Simulation summary

DFT-r2SCAN gives LiSr₂Mg₂AlN₄ in P2₁/c a formation energy per atom of -0.97 eV per atom. DFT-HSE06 predicts that La6Sn2ON in Fm-3m has a formation energy per atom of -1.35 eV per atom. r²SCAN+U gives Co₂ThPaO₈ in I4̄m2 a formation energy per atom of -2.58 eV per atom. r²SCAN+rVV10 predicts that AgAlO2 in Pna21 has a formation energy per atom of -2.12 eV per atom. DFT-HSE06 gives Sr2MgSn in Fm-3m (remark: doubtful: it includes the strain energy of another functional's geometry) a formation energy per atom of -0.43 eV per atom. DFT-r2SCAN gives YCo₅Si₃ in P6₃/m a formation energy per atom of -0.49 eV per atom. DFT-r2SCAN gives PdZn2 in Cmm2 a formation energy per atom of -0.45 eV per atom. AM05 predicts that MgAg2SiSe4 in I-42m (remark: doubtful: it includes the strain energy of another functional's geometry) has a formation energy per atom of -0.47 eV per atom. DFT-PBEsol gives SrCa₂Zn in P4/mmm a formation energy per atom of -0.08 eV per atom. When YIr (Pm-3m) is measured, the formation enthalpy is -132 kJ/mol (powder, direct synthesis calorimetry at 1473 K). vdW-DF3-opt2 predicts that CsCl-type YIr has a formation energy per atom of -0.84 eV per atom. r²SCAN+rVV10 predicts that ordered Hg₀.₂₅Cd₀.₇₅Te in P4̄3m has a formation energy per atom of -0.42 eV per atom. DFT-r2SCAN predicts that La3Mg3IrPd2 in P-62m has a formation energy per atom of -0.64 eV per atom. DFT-r2SCAN gives Ba₂CaPt₄Zn₃ in P4̄m2 a formation energy per atom of -0.73 eV per atom. PET-OMAD-S (machine-learned potential) predicts that GePb₁₁ in P31m has a formation energy per atom of 0.26 eV per atom. r²SCAN+rVV10 gives Zr₂MoO₇ in C2/c a formation energy per atom of -3.02 eV per atom. optB88-vdW gives Rb₂LiSb in F4̄3m a formation energy per atom of -0.43 eV per atom.